Simulation summary

compound  space group  system  theory  remark  result  measured
KO2  C2/c  -  HSE06+D3  the magnetic order is undecided  largest site-resolved magnetic moment 0.31 μB; net magnetization 0.22 T  -
ThAl2  P6/mmm  -  r2SCAN meta-GGA  -  atomic volume 23 Å^3/atom  volume 23.13 Å³/atom (diffraction)
Cs3O8Ta  I-42m, No. 121  -  r2SCAN meta-GGA  -  magnetic moment 0.0 Bohr magnetons per atom  -
Cl2Gd2Ge  P-3m1, No. 164  -  r2SCAN+rVV10  -  separation of the two highest valence bands in the VBM spin channel 0.00 eV  -
beta-Al2TiO5  Cmcm  N on O's site, site 4c at 0 0.24 0.25, in the growth that favours it most  r2SCAN with HSE06 band edges  -  defect formation enthalpy with the Fermi energy at midgap 1.86 eV  -
Mo5Ta3  Immm, No. 71  -  r2SCAN meta-GGA  -  intraband plasma frequency 6.68 eV; square root of the mean-square Fermi velocity 7.99 ×10⁵ m/s; bulk resistivity × electron mean free path 9.22 ×10⁻¹⁶ Ω m²; smallest intraband plasma frequency 5.48 eV; Drude plasma energy (maximum over directions) 7.22 eV; ρ × λ (best axis) 7.91 ×10⁻¹⁶ Ω m²  -
CdS0.75Te0.25/CdS0.625Se0.375 on CdS0.625Se0.375(001)  -  -  HSE06 + spin-orbit coupling  -  CBM of CdS0.625Se0.375 relative to CdS0.75Te0.25 -0.076 eV; VBM of CdS0.75Te0.25 relative to CdS0.625Se0.375 0.432 eV; calculated bandgap of CdS0.75Te0.25 1.403 eV; calculated bandgap of CdS0.625Se0.375 1.760 eV  -
Cs2TlBiF6  Fm-3m  electrons  HSE06 + spin-orbit coupling  -  thermopower S with 1e+18 carriers/cm³ at 900 K -538 uV/K; thermopower S with 1e+19 carriers/cm³ at 900 K -342 uV/K; thermopower S with 1e+20 carriers/cm³ at 900 K -162 uV/K  -
F4Na2O2W  Pbcn, No. 60  -  r2SCAN meta-GGA  -  d_NN(W–O) 1.74 Å; d_NN(W–F) 1.93 Å; d_NN(Na–F) 2.21 Å  -
Si2Te3  R-3m  on the lattice of Ge2Te3  r2SCAN+rVV10  -  lowest zone-centre optic mode frequency (negative when imaginary) 45.52 1/cm  -
ordered Hf0.5Zr0.5O2  Pc, No. 7  (Si_Hf + Ta_Hf) complex, an ordered alloy  PBE0  -  E(2+/+) - E_VBM 1.16 eV; E(+/−) - E_VBM 5.19 eV  -
CeF8Sr2  I-42m, No. 121  -  r2SCAN meta-GGA  -  ΔE_hull 64 meV per atom; crystal binding energy relative to isolated atoms 5.42 eV/atom; D_calc 4.19 g/cc  -
Hf2Nb2Rh  I4/mmm, No. 139  -  r2SCAN, from the Fermi surface  -  directionally averaged Drude plasma energy 4.88 eV  -
BaYVO4  Pnma  -  r2SCAN+U  -  atomic volume 14 Å^3/atom  -
HfSnS3  Pnma  -  r2SCAN+rVV10  -  1D u_rms(Hf) at 298 K 0.099 Å; 1D u_rms(Sn) at 298 K 0.147 Å; 1D u_rms(S) at 298 K 0.106 Å  -
Cs2B4O5(OH)4·H2O  P-1  -  r2SCAN meta-GGA  -  hole mass 7° off [011] 24 m₀; hole mass 15° off [01−1] 38 m₀  -
RhCu4Al5  P4/mmm  -  PET-OMat-S (machine-learned potential)  -  atomic volume 13 Å^3/atom  -
Zr2Pt6B  Fm-3m  -  vdW-DF3-opt1  -  lowest zone-centre optic mode frequency (negative when imaginary) 44.03 1/cm  -
Gd4Cr4O11  P1  -  r2SCAN meta-GGA  -  Weiss temperature θ_W -128 K  -
C2NTa3  R-3m, No. 166  -  r2SCAN meta-GGA  -  shear modulus μ 211 GPa; Young modulus 524 GPa  -
GdPd  Cmcm, No. 63  -  AM05  -  enthalpy of formation -0.8 eV/atom  formation enthalpy -165 kJ/mol (by direct synthesis calorimetry)
Co82B18 glass  -  -  r2SCAN meta-GGA  a learned potential made the glass; this method failed its lab check  vibrational thermal conductivity κ_vib (300 K) 0.93 W/(m·K)  -
Ca2SiO4(010)/cubic HfO2(110)  -  -  r2SCAN+rVV10  -  work of separation per unit area 1.93 J m⁻²; closest atomic contact across the interface 2.01 Å; dipole-induced potential shift at the interface -0.73 eV  -
I8Pb3Sr  R-3m, No. 166  -  r2SCAN+rVV10  -  d_NN(Pb–I) 3.24 Å; d_NN(Sr–I) 3.27 Å  -